Simulation summary

Compound & Symmetry & Case & Method & Remark & Result & experimental value \\
\hline
orthorhombic ordered In₀.₇₅Al₀.₂₅As & #25 & neutral vacant As site (Va_{As}) (next to 1 Al and 3 In), 32-atom cell & DFT (PBE) & - & calculated largest eigenvalue gap in the neighborhood of the Fermi level 0.507 eV; calculated energy gap between occupied and unoccupied states 0.000 eV & - \\
hexagonal LaAuIn & #189 & - & r2SCAN meta-GGA & - & theoretical density 9.81 g/cm^3; decomposition energy ΔEd (compound minus competing phases) -60 meV atom⁻¹; cohesive energy (E_coh) 4.12 eV/atom; electronic density of states at the Fermi level N(EF) 0.44 per eV per atom & - \\
rhombohedral LiCAF (LiCaAlF₆) & #146 & - & HSE06 hybrid DFT & - & calculated minimum direct band gap 9.80 eV; theoretical density 2.80 g/cm^3; decomposition energy ΔEd (compound minus competing phases) 35 meV atom⁻¹ & LiCaAlF6 (P-31c): band gap = 12.65 eV (single crystal, synchrotron VUV reflection and luminescence excitation spectra); LiCaAlF6 (trigonal, P-31c): density = 2.99 g/cm³ (300 K) \\
trigonal Y₂AgI₂ & #164 & wavelength: 1550, thickness: 10 & DFT (PBE) & - & CIE b* 14; metric chroma (C*) 14; total solar absorptance of a smooth, flat surface 69 %; visible light transmittance of a film 10 nm thick 62 %; spectral width of the hyperbolic region 0.15 eV; reflectance difference between polarizations at 1550 nm 30 points & - \\
tetragonal ThRhIn₅ & #123 & - & DFT (PBEsol) & - & electron-phonon resistivity at 300 K 15.5 uOhm cm & - \\
monoclinic CsRbCoH₅ & #11 & - & r2SCAN meta-GGA & - & E_f -0.20 eV/atom & - \\
cubic Ho₂Zr₂O₇ & #227 & - & r2SCAN meta-GGA & - & shear modulus of elasticity 99 GPa; elastic modulus (E) 251 GPa & - \\
3R-zirconium dichloride & #160 & nanosheet, 2 layers & PBE+D3(BJ) & - & cleavage energy 0.33 J/m^2 & - \\
fcc lithium & - & - & r2SCAN meta-GGA & - & volume per atom 21.0 A^3/atom & volume = 21.35 Å³/atom (diffraction) \\
monoclinic calcium metavanadate (CaV₂O₆) & #12 & - & r2SCAN+rVV10 & - & maximum Brillouin figure of merit n⁷p²/(ρv) 1687.7 10⁻⁹ m² s/kg & - \\
orthorhombic NaPdSn & #62 & - & a learned potential, quasi-harmonic to first order, on a structure that the potential relaxed and DFT didn't & - & mean linear thermal expansivity at 300 K calculated with a machine-learned force field (MLFF) 14.2 ppm/°C; average Grüneisen parameter at 300 K from a machine-learning potential 1.29; thermal pressure coefficient αK_T at 300 K (MLIP) 2.43 MPa/K; MLIP-predicted coefficient of thermal expansion αa at 300 K 24.0 ppm/°C; b-axis CTE at 300 K (ML potential) 28.5 ppm/°C; linear thermal expansion coefficient αc at 300 K calculated with a machine learning interatomic potential -10.1 ppm/°C & - \\
trigonal Hf₂ZrC₂N & #164 & - & PET-OMAD-S (machine-learned potential) & - & lowest zone-centre optic mode frequency (negative when imaginary) 101.8 1/cm & - \\
Fe3Ni2 & C2/m & - & DFT (PBE) & - & avg. distance from Fe to its 8 NNs 2.459 Å & - \\
antiperovskite Rb3AuO & Pm-3m & - & HSE06 hybrid DFT & - & calculated bandgap energy 1.03 eV & - \\
rhombohedral InSbSeTe₂ & #160 & - & r2SCAN meta-GGA & doubtful: the gap is so narrow that the bands may be crossed or inverted & calculated minimum vertical band gap 0.179 eV & - \\
trigonal AuCu₂In & #164 & - & DFT (PBE) & - & E_f 0.12 eV/atom & - \\